chalcopyrite manganese silicon diphosphide
functional: r²SCAN+rVV10
calculated minimum vertical gap between the valence and conduction bands: 1.41 eV

hexagonal Al3GaN4 (space group #186)
functional: HSE06
calculated minimum vertical gap between the valence and conduction bands: 4.94 eV
observed: Al0.75Ga0.25N (alloy, wurtzite, P63mc): band gap = 5.25 eV (film, 300 K, deep-UV photoluminescence)

Mg2CdAs2 (space group Cm)
functional: HSE06
calculated minimum vertical gap between the valence and conduction bands: 0.97 eV

rhombohedral NaAlC2O6 (space group #148)
functional: HSE06
calculated minimum vertical gap between the valence and conduction bands: 7.48 eV

Na2TeBr6 (space group P-31m)
functional: HSEsol
calculated minimum vertical gap between the valence and conduction bands: 3.27 eV
crystal density: 3.60 g/cm3

La2O2Te (space group I4/mmm)
functional: r2SCAN
calculated minimum vertical gap between the valence and conduction bands: 2.58 eV

monoclinic Zn2NH2F3 (space group #8)
functional: HSE06
calculated minimum vertical gap between the valence and conduction bands: 5.13 eV
crystal density: 3.36 g/cm3

cubic MgSc2S4 (magnesium scandium sulfide) (space group #227)
functional: HSE06
calculated minimum vertical gap between the valence and conduction bands: 2.63 eV
observed: band gap = 3.0 eV (powder, 300 K, optical)

orthorhombic AgC4N3 (silver(I) tricyanomethanide) (space group #46)
functional: HSE06
calculated minimum vertical gap between the valence and conduction bands: 4.74 eV

RbMn2NTe (space group I4mm)
functional: r2SCAN
calculated minimum vertical gap between the valence and conduction bands: 0.84 eV

monoclinic LaIO4 (space group #9)
functional: r²SCAN+rVV10
calculated minimum vertical gap between the valence and conduction bands: 2.71 eV
calculated band-gap energy (incl. SOC): 2.41 eV

hexagonal CuSr3Li2P3 (space group #189)
functional: HSE06
calculated minimum vertical gap between the valence and conduction bands: 1.28 eV

lithium oxide bromide antiperovskite
functional: HSE06
calculated minimum vertical gap between the valence and conduction bands: 5.88 eV

RbKTe (space group P4/nmm)
functional: PBE
calculated minimum vertical gap between the valence and conduction bands: 1.80 eV

tetragonal Ta2AcLaO8 (space group #82)
functional: HSE06
calculated minimum vertical gap between the valence and conduction bands: 6.52 eV

cubic TiCu4Te4 (space group #215)
functional: HSE06
calculated minimum vertical gap between the valence and conduction bands: 1.73 eV

PmBiO3 (space group Cm)
functional: r2SCAN
remark: 4f levels left out
calculated minimum vertical gap between the valence and conduction bands: 2.91 eV

monoclinic ClO2F (chloryl fluoride) (space group #8)
functional: r²SCAN+rVV10
calculated minimum vertical gap between the valence and conduction bands: 4.38 eV

wurtzite-kesterite ZnAg2SiS4
functional: HSE06
calculated minimum vertical gap between the valence and conduction bands: 3.10 eV
observed: optical gap = 3.28 eV

orthorhombic V2O5 (divanadium pentoxide) (space group #43)
functional: HSE06
calculated minimum vertical gap between the valence and conduction bands: 4.25 eV
observed: V2O5 (Pmmn): smallest direct gap = 2.3 eV (powder, diffuse reflectance)

orthorhombic NiBaC2 (space group #38)
functional: HSE06
calculated minimum vertical gap between the valence and conduction bands: 0.93 eV

rhombohedral rubidium germanium tribromide
functional: HSE06
calculated minimum vertical gap between the valence and conduction bands: 1.83 eV

rhombohedral Ga2MgN2 (space group #166)
functional: PBE0
calculated minimum vertical gap between the valence and conduction bands: 3.43 eV
crystal density: 5.48 g/cm3

monoclinic Ga3P4H3 (space group #8)
functional: r2SCAN
calculated minimum vertical gap between the valence and conduction bands: 1.78 eV